Computed values

| crystal | symmetry | case | functional | remark | result | experimental value |
|---|---|---|---|---|---|---|
| Hf4Nb2C3P3 | C2/c, monoclinic | - | DFT-r2SCAN | - | average Bader charge of Hf 1.89 e; average Bader charge of Nb 1.56 e; average Bader charge of C -2.07 e; average Bader charge of P -1.49 e | - |
| CsNiIrF6 | Imma, orthorhombic | - | DFT-HSE06 | - | calculated band gap 3.79 eV | - |
| Cd3HgZn2Te6 | Cm, monoclinic | +1% (100) biaxial strain | DFT-HSE06 | - | first-shell Cd bond distance (max.) 2.851 Å; relative change in the (100) interplanar spacing -1.219 % | - |
| Sr2ScGaO5 | Ima2 | Ni on Sc's site, in the growth that favours it most | r2SCAN with HSE06 band edges | - | charge-state +1 formation energy (EF at the VB maximum) -0.69 eV; charge-state 0 formation energy (EF at the VB maximum) 0.14 eV; charge-state -1 formation energy (EF at the VB maximum) 2.23 eV | - |
| Mn2Pd3Au3 | Immm, orthorhombic | - | r2SCAN + SOC | - | magnetic hardness parameter 0.74; theoretical (BH)_max 127 kJ/m³; magnetization due to electron spin 0.80 T | - |
| ZnNi3S4 | R-3m, rhombohedral | - | r2SCAN+rVV10 | - | crystal density 5.31 g/cm³; signed distance to the hull of all other phases (positive above) 94 meV atom⁻¹; cohesive energy (E_coh) 4.12 eV atom⁻¹ | - |
| Sn4STe3 | R3m | on the lattice of Ge4STe3 | MACE-MPA-0 (machine-learned potential) | - | elastic stiffness coefficient c44 47.50 GPa; νH 0.405; polycrystalline longitudinal sound velocity 3.780 km/s; isotropic aggregate VS 1.511 km/s; Debye temperature from elastic wave velocities 170.5 K | - |
| film of Ge(110) (Fd-3m) on Si3N4(10-10) (P31c) | - | - | r2SCAN+rVV10 | - | work of separation 2.20 J/m^2; minimum interfacial distance 1.86 Å; interfacial dipole shift 0.08 eV | - |
| Cs2TlCl5 | Pnma, orthorhombic | - | r2SCAN+rVV10 | - | DOS effective mass md* of the conduction band 1.1 m_e; effective density of states in the conduction band at 300 K 2.8e+19 cm^-3; gap to the next-higher conduction band 0.00 eV; hole eff. mass 5.1 m_e; hole DOS mass mdh 11 m_e; 300 K effective density of valence-band states NV 9.1e+20 cm^-3 | - |
| MgPt2Au8 | C2/m, monoclinic | - | DFT-r2SCAN | - | ħω_p (intraband, unscreened) 6.09 eV; smallest principal Drude plasma energy ħω_p 5.93 eV; quasi-static Q_LSPR (−ε1/ε2) at 633 nm 0.55; solar-weighted absorptance of an optically thick sample 31 %; luminous transmittance T_lum for a 10 nm thin film 30 %; hyperbolic spectral bandwidth Δ(ħω) 0.00 eV | - |
| spinel zinc ferrite | Fd-3m, cubic | - | DFT-HSE06 | - | calculated lowest direct bandgap 2.93 eV; crystal density 5.32 g/cm³ | smallest direct gap 2.3 eV (spinel, optical), density 5200 kg/m³ (spinel) |
| Ca2LaIr | Amm2 | - | r2SCAN+rVV10 | - | calculated E_gap with SO coupling 0.00 eV | - |
| rhombohedral aluminum carbide | - | missing carbon atom, Wyckoff site 6c, atomic coordinates 0, 0, 0.22 | r2SCAN with HSE06 band edges | further charges may be stable | ZPL position for hole capture by a center of charge +1 1.57 eV; relaxation energy for hole capture in charge state +1 0.39 eV; average phonon energy ⟨ħω⟩ for hole trapping at a defect of charge +1 60 meV; lower bound on the electron–phonon coupling strength (Huang–Rhys S) for hole capture at defect charge +1 6.5; classical energy barrier for hole capture by multiphonon emission at charge +1 0.88 eV; peak emission energy Eem for hole capture at charge +1 (if radiative) 1.18 eV | - |
| ScVSb | Pnma, orthorhombic | - | r2SCAN + SOC | - | orbital magnetic moment of vanadium with spins along the b axis -0.023 Bohr magnetons | - |
| LiNbO3-type zinc metastannate | - | - | DFT-r2SCAN | - | Frohlich constant for electrons 1.19; polaronic binding energy of a conduction electron 75 meV; conduction-band polaron mass 0.28 m_e; Frohlich coupling strength for holes 4.73; hole polaron binding energy 314 meV; effective mass of the hole polaron 13 m_e | - |
| Y2AuZn16 | R3m, rhombohedral | - | DFT-r2SCAN | - | N_4d(EF) of Y in states/(eV·Y atom) 0.82; N_5d(EF) of Au in states/(eV·Au atom) 0.054; N_3d(EF) of Zn in states/(eV·Zn atom) 0.006 | - |
| Rb4BaU3O12 | Im-3m, cubic | - | DFT-r2SCAN | - | calculated band gap 2.20 eV | - |
| CsSmMgTe3 | Cmcm, orthorhombic | - | r2SCAN+rVV10 | 4f levels left out | convex hull distance ΔE_hull 0.0 meV atom⁻¹; crystal density 5.04 g/cm³; energy of formation including the spin-orbit interaction -1.461 eV atom⁻¹ | - |
| Ba2I3Br | P-3m1, trigonal | - | DFT-HSE06 | - | crystal density 4.994 g/cm³; average distance from each atom to its closest neighbor 3.587 Å; unit-cell edge length a 5.904 Å; unit cell dimension c 8.099 Å; average distance from the I site to the atoms in its nearest-neighbour shell 3.830 Å | - |
| La4SeO | Cm, monoclinic | - | DFT-r2SCAN | - | cell volume per atom 30.8 Å³/atom | - |
| Mg3Mn2O5 | I4/mmm, tetragonal | - | r2SCAN+U | - | cell volume per atom 10.0 Å³/atom | - |
| CsHS (cesium hydrosulfide) | P21/m, monoclinic | lattice fixed to that of CsHSe | DFT-HSE06 | - | calculated lowest direct bandgap 3.995 eV; mh* (harmonic average over directions) 1.431 m_e | - |
| Ba2AlTiTe5 | Cmc21, orthorhombic | - | r2SCAN+rVV10 | - | average QTAIM atomic volume of Ba 28.1 Å^3; average QTAIM atomic volume of Al 8.5 Å^3; average QTAIM atomic volume of Ti 12.8 Å^3; average QTAIM atomic volume of Te 45.0 Å^3 | - |
| Cs4LiSn8TeI3Cl16 | P1, triclinic | - | HSEsol | - | magnetization M 0.00 μ_B/atom | - |
| CaSc5Al3 | P63/mcm, hexagonal | - | DFT-r2SCAN | - | 3d-projected electron count per Sc site in the occupied bands 1.8; EF-referenced center of mass of the occupied Sc 3d partial DOS -1.23 eV; 3p-projected electron count per Al site in the occupied bands 2.9; EF-referenced center of mass of the occupied Al 3p partial DOS -1.69 eV | - |
| YSc2In3Se6 | C2/m, monoclinic | - | DFT-HSE06 | - | calculated lowest direct bandgap 1.25 eV; calculated E_gap with SO coupling 0.71 eV | - |
| Ga3AlN4 | Pm, monoclinic | gallium interstitial | r2SCAN with HSE06 band edges | further charges may be stable | (3+/+) defect level above the top of the valence band 2.12 eV; (3+/+) defect level below the bottom of the conduction band 1.60 eV; (+/0) defect level above the top of the valence band 3.68 eV; (+/0) defect level below the bottom of the conduction band 0.04 eV | - |
| ZnSnSi2O6 | C2/c, monoclinic | - | DFT-r2SCAN | - | convex hull distance ΔE_hull 86 meV atom⁻¹; cohesive energy (E_coh) 5.46 eV atom⁻¹; crystal density 4.20 g/cm³; energy of formation including the spin-orbit interaction -2.343 eV atom⁻¹ | - |
| CeTe2 (cerium ditelluride) | Immm, orthorhombic | - | DFT-HSE06 | - | largest magnitude of the magnetisation integrated over one Ce-centred atomic sphere 1.00 Bohr magnetons | CeTe2 (P4/nmm): ordered moment 0.98 μB (for Ce, neutron powder diffraction) |
| CoMn2Ti3(PO4)6 | P1 | - | r2SCAN+U | - | bulk modulus B0 129 GPa | - |
| ScCr(BO3)2(01-12) slab | R-3, rhombohedral | - | DFT-r2SCAN | - | surface energy 1.29 J/m^2 | - |
| Mg2Zr2Rh3 | R-3m, rhombohedral | - | DFT-r2SCAN | - | average Bader charge of Mg 1.48 e; average Bader charge of Zr 1.57 e; average Bader charge of Rh -2.03 e | - |